First-principles data

compound, space group, system, measured, functional, V/N [A^3/atom]
BaLaFeO4, Pnma, -, -, r2SCAN+U, 15.0
Ag3Bi2, C2/m, -, -, DFT-HSE06, 23.5
Mg4GeSe6, Cc, -, -, r2SCAN+rVV10, 25.1
H4B2O4, P2_1/c, -, "volume = 8.98 Å³/atom (273 K, diffraction)", r2SCAN+rVV10, 8.4
AgIr2Cu, P4/mmm, -, -, DFT (LDA), 13.8
Ti3SSe2Te3, P3m1, -, -, rev-vdW-DF2, 23.8
Pd2Ge, P4/nmm, -, -, DFT-HSE06, 15.4
Hg5Se4Te, R3m, -1.2% uniaxial strain along [0001], -, DFT (LDA), 29.3
C15H13NO5, P1, -, -, r2SCAN+rVV10, 9.1
GaPTeSe3, P1, -, -, r2SCAN+rVV10, 27.6
FeRhS4, P2_1/c, -, -, DFT-PBEsol, 13.7
MnGe, P213, -1.5% uniaxial strain along [001], -, MACE-MPA-0 (machine-learned potential), 13.3
ZrMoN2, Pnma, -, -, DFT-r2SCAN, 11.0
MgScZnPt, P4mm, -, -, DFT (LDA), 16.5
Li4CuNI2, Immm, -, -, DFT-PBEsol, 19.4
ZnSiO3 ilmenite, -, -2.25% uniaxial strain along [1-100], unstrained ZnSiO3 (C2/c): volume = 11.05 Å³/atom (diffraction), DFT-PBEsol, 8.9
Ta5Pd2, I4/mmm, -, -, OFR2, 16.8
Pa3TeBr7, P3m1, -, -, r2SCAN+rVV10, 32.8
Co3Ni, Pm-3m, at 6 GPa, -, revTPSS, 10.2
CsScSnF6, P3, -, -, DFT-r2SCAN, 19.9
ZrW3Re4N12, C2/m, -, -, DFT-PBEsol, 11.0
Ba2Pd4AuSb3, P-4m2, -, -, DFT-HSE06, 23.8
La3FeBi, R3m, -, -, r2SCAN+rVV10, 28.7
ErNi4B, P6/mmm, -, -, DFT-r2SCAN, 11.9
Na7EuBe8SiO4(AsO4)7, P1, -, -, DFT-r2SCAN, 12.2
GaAlN2, Pca2_1, -, -, DFT-r2SCAN, 10.9
Co3PtH2, R-3m, -, -, DFT-r2SCAN, 8.7
GdCd4O(BO3)3, Cm, -, "volume = 12.04 Å³/atom (293 K, diffraction)", LAK, 12.4
CsRb2PdCl5, P4/mbm, -, -, r2SCAN+rVV10, 30.7
Zn2SeTe, P-4m2, -, -, Stillinger-Weber (force field), 25.6
NbNiRuGa, I-4m2, -, -, DFT-r2SCAN, 13.9
Sr3Mg7Pd4, C2/m, -, -, DFT-r2SCAN, 23.5